When Sr (Fm-3m) is measured, the bulk modulus is 12.1 GPa (isothermal, piston-cylinder compression).
Q: What does PET-OMAD-S (machine-learned potential) give for Sr in Fm-3m?
A: The bulk modulus is 12 GPa.

Task: estimate the DFT-r2SCAN result for CaTi2O5 in Cmcm.
Answer: cell volume per atom 12.6 Å³/atom

Task: estimate the DFT-PBE result for AlGaAsSb in P3m1, No. 156.
Answer: calculated minimum direct band gap 0.147 eV

Task: estimate the r2SCAN+rVV10 result for HfP2S6 in Fdd2, No. 43.
Answer: net spin moment 0.00 Bohr magnetons per atom

Q: What does DFT-r2SCAN give for Ba2ZnTeO6 in Fm-3m?
A: The formation energy is -2.21 eV/atom.

As measured, Sn2K2O3 (rhombohedral, R-3m) has a density of 3.98 g/cm³.
Q: What does r2SCAN+rVV10 give for Sn2K2O3 in I2_13, No. 199?
A: The calculated density is 4.26 g/cm3, the energy relative to competing phases is -50 meV/atom and the cohesive energy is 4.11 eV/atom.

Task: estimate the DFT-r2SCAN result for MgGeN2 in P3m1, No. 156 (under biaxial strain of +3% in the (0001) plane).
Answer: strain energy Es 20.98 meV/atom and ⟨σ∥⟩ (tension positive) 9.020 GPa

Q: What does DFT-PBEsol give for Ag3Ni in P-6m2, No. 187?
A: The cell volume per atom is 15.1 Å³/atom.

Task: estimate the DFT (LDA) result for CaSrF4 in P4/mmm, No. 123.
Answer: cell volume per atom 14.0 Å³/atom

Task: estimate the rev-vdW-DF2 result for ThSe2 in P2_1/m, No. 11.
Answer: formation energy -1.78 eV/atom

Q: What does DFT (LDA) give for cubic CdCsCl3 in Pm-3m, No. 221?
A: The polycrystalline longitudinal sound velocity is 3.956 km s⁻¹, the polycrystalline shear wave velocity is 2.071 km s⁻¹ and the elastic-constant Debye temperature TD is 230.9 K.

Q: What does DFT-r2SCAN give for NpK2RbO4 in P4/mmm, No. 123?
A: The cell volume per atom is 22.6 Å³/atom.

Task: estimate the DFT-PBEsol result for RuCu in P-6m2.
Answer: DOS within ~0.2 eV of EF 1.228 states/eV per atom and average Fermi velocity 3.709 10⁵ m/s

Experiment gives unstrained GaP (F-43m) a smallest direct gap of 2.74 eV (gap at the Γ point).
Q: What does GW (G0W0@PBE) give for zinc-blende GaP in F-43m (-1.2% biaxial strain in the (001) plane)?
A: The calculated minimum direct band gap is 2.853 eV.

Experimentally, Ga2CdS4 (I-4) has a smallest direct gap of 3.25 eV (thiogallate, 300 K, forbidden transition, optical).
Q: What does DFT-PBEsol give for defect chalcopyrite Ga2CdS4?
A: The calculated minimum direct band gap is 2.184 eV.

Task: estimate the DFT-r2SCAN result for Co3W2Si Laves phase.
Answer: calculated density 13.41 g/cm3, cohesive energy 5.97 eV/atom and density of states at the Fermi level 0.89 per eV per atom

Task: estimate the r2SCAN+rVV10 result for AgBa2RbO4 in I4/mmm, No. 139.
Answer: net spin moment 0.00 Bohr magnetons per atom

Q: What does r2SCAN+rVV10 give for PdK2F6 in P-3m1, No. 164?
A: The net spin moment is 0.00 Bohr magnetons per atom.

Q: What does PET-OMAD-S (machine-learned potential) give for Co2RhTa in P4/mmm, No. 123?
A: The isotropic shear modulus μ (Hill approximation) is 141.2 GPa, the Young's modulus (Voigt–Reuss–Hill average) is 355.2 GPa, the C11 is 383.3 GPa, the C12 is 205.5 GPa, the C13 is 164.6 GPa and the C33 is 364.1 GPa.

Task: estimate the MACE-MPA-0 (machine-learned potential) result for WCuAgTi in P4mm, No. 99.
Answer: cell volume per atom 15.6 Å³/atom

Task: estimate the DFT-r2SCAN result for Ir2VTi2B2 in Cmmm, No. 65.
Answer: net spin moment 0.00 Bohr magnetons per atom

Task: estimate the rev-vdW-DF2 result for a sheet of CdPSe3 in R-3, No. 148 (number of layers: 1).
Answer: energy of cleavage 0.27 J m-2

Q: What does DFT-PBE give for CsCl-type AlIr (remark: doubtful)?
A: The DOS within ~0.4 eV of EF is 0.263 states/eV per atom.

Q: What does DFT-r2SCAN give for Ag2La in Imma, No. 74?
A: The calculated density is 8.04 g/cm3, the energy relative to competing phases is -35 meV/atom, the cohesive energy is 3.52 eV/atom and the density of states at the Fermi level is 0.80 per eV per atom.

Task: estimate the r2SCAN+rVV10 result for RbCsO in P4/nmm, No. 129.
Answer: net spin moment 0.00 Bohr magnetons per atom

Task: estimate the DFT-r2SCAN result for Ti6InSe in Pm-3.
Answer: calculated E_gap 0.00 eV

Q: What does NEVPT2 give for MgSb2O6 in P4_2/mnm, No. 136?
A: The Ni²⁺ ³T_1(F) absorption band energy is 1.79 eV and the Ni²⁺ ³A_2 → ³T_1(P) transition energy is 3.39 eV.

Task: estimate the DFT-PBEsol result for Se substituting for Cl (site 4 of 4) in Ba2Zr6BCl17 in I4/m (1 in 17) (remark: doubtful).
Answer: substitution energy E_sub 2.22 eV

When CuRb2Cl4 (Cmce) is measured, the volume is 28.70 Å³/atom (diffraction).
Task: estimate the optB86b-vdW result for CuRb2Cl4 in Cmce, No. 64.
Answer: cell volume per atom 27.7 Å³/atom

Q: What does r2SCAN+rVV10 give for Na2KPO4 in Pmn2_1, No. 31?
A: The static relative permittivity is 5.7.

As measured, BaF2 (Fm-3m) has a shear modulus of 25 GPa and a Young's modulus of 65.3 GPa (single crystal, in the (111) plane, from single-crystal elastic compliances).
Q: What does r2SCAN+rVV10 give for orthorhombic BaF2 in Pnma, No. 62?
A: The modulus of rigidity is 23 GPa and the elastic modulus is 62 GPa.

Task: estimate the DFT-PBEsol result for AlBN2 in P3m1, No. 156 (under biaxial strain of -1.2% in the (10-10) plane).
Answer: polycrystalline longitudinal sound velocity 11.60 km s⁻¹, polycrystalline shear wave velocity 6.456 km s⁻¹ and elastic-constant Debye temperature TD 1066 K